Experimentally, Na4MgSi2Se6 (C2) has a band gap of 2.85 eV (UV-vis-NIR diffuse reflectance). We ran hybrid DFT (HSE06) on Na$_{4}$MgSi$_{2}$Se$_{6}$ (C2) and found that its theoretical VBM–CBM gap is 3.75 eV. When LiCuSc$_{2}$Se$_{4}$ (Pm) is calculated with r²SCAN+rVV10, the theoretical VBM–CBM gap is 1.06 eV. In the lab, YMnO3 (P63cm) shows an optical gap of 1.35 eV (powder, absorption edge). We ran hybrid DFT (HSE06) on orthorhombic yttrium manganite and found that its theoretical VBM–CBM gap is 2.72 eV. In the lab, LaSF (P4/nmm) shows an optical gap of 3.0 eV (tetragonal, PbFCl type, diffuse reflectance). We ran hybrid DFT (HSE06) on LaSF (P4/nmm) and found that its theoretical VBM–CBM gap is 2.41 eV. We ran TASK on ZrNbVWO10 (P2) and found that its theoretical VBM–CBM gap is 2.22 eV. We ran DD-r²SCANH with spin-orbit coupling on Na$_{3}$LiZn$_{2}$Si$_{2}$S$_{8}$ (P-4) and found that its theoretical VBM–CBM gap is 5.45 eV. We ran r²SCAN+rVV10 on a (010)-oriented surface of LaCrS$_{3}$ (Pnma) (d$_{slab}$ = 5.7 Å) and found that its theoretical VBM–CBM gap is 0.38 eV. When (N$_{2}$H$_{6}$)$_{2}$(N$_{2}$H$_{5}$)$_{2}$(P$_{6}$O$_{18}$) (P-1) is calculated with hybrid DFT (HSE06), the theoretical VBM–CBM gap is 6.99 eV.